Computed values

Formula, Symmetry, Case, Method, Remark, Result, measured
tetragonal Nb3As, "I-4, tetragonal", -, r²SCAN, -, ΔHf -0.5 eV per atom, -
CaRu2As2, I4/mmm, -, r²SCAN, -, ρ_calc 7.19 g/cm3; energy relative to competing phases -85 meV/atom; cohesive energy (E_coh) 4.82 eV per atom; DOS at EF 0.27 per eV per atom, -
monoclinic CdPbI4, "C2/m, monoclinic", -, HSE06, -, calculated direct gap Eg^dir 3.28 eV, -
trigonal Ru2SrO6, "P-31m, trigonal", -, HSE06, -, calculated direct gap Eg^dir 2.49 eV; ρ_calc 5.20 g/cm3, "band gap = 0.4 eV (single crystal, 10 K, Ru L3 RIXS)"
elpasolite cesium sodium scandium chloride, -, "Ti(Sc), site fraction 1/4", GGA-PBEsol, -, a 10.38 Å; avg. dopant–NN distance (6 neighbors) 2.414 Å; lattice volume change on a per-atom basis -0.756 %, -
tetragonal PaOTe, "P4/nmm, tetragonal", -, r²SCAN, -, cell volume per atom 23 Å3/atom, -
lead(II) oxide, -, 2D form, SevenNet-0+D3(BJ) (machine-learned potential), -, lowest ω_opt(Γ) (< 0 if imaginary) 40.27 cm-1, -
LuMgIn2, I4/mmm, -, r²SCAN, -, magnetization M 0.0 Bohr magnetons per atom, -
CsCr3Se3S2, P21/m, -, GGA-PBE, -, maximum local moment m_max 2.76 μB; saturation magnetic polarisation Js 0.00 T; magnetic energy difference ΔE = E_other − EFM (lowest-energy other order) -48 meV per magnetic atom, -
"Si, doped with 10^19 cm⁻³ Al, grown at 1000 °C", -, -, "HSE with exchange set by host (25% Si, 33% Ge)", -, common logarithm of the number of holes per cubic centimeter 19.00; acceptor level measured from the valence-band edge 0.0413 eV; dopant chemical potential relative to saturation -0.135 eV, -
monoclinic TcFeSr2O6, "C2/m, monoclinic", -, r²SCAN, -, ΔHf -2.4 eV per atom, -
zinc blende indium phosphide, "F-43m, cubic", -, PET-OMat-S+D3(BJ) (machine-learned potential), -, cell volume per atom 26 Å3/atom, volume = 25.41 Å³/atom (diffraction)
rhombohedral Ca2SbI, "R-3m, rhombohedral", -, HSE06, -, calculated band-gap energy 1.8 eV, -
hexagonal potassium bismuth sulfide, "P63/mmc, hexagonal", -, r2SCAN+rVV10, -, magnetization M 0.0 Bohr magnetons per atom, -
tetragonal CoCs4O2F3, "P4/nmm, tetragonal", -, r²SCAN, -, ΔHf -2.2 eV per atom, -
trigonal NbZrHfN3, "P3m1, trigonal", -, RPBE, doubtful: it includes the strain energy of another functional's geometry, ΔHf -1.3 eV per atom, -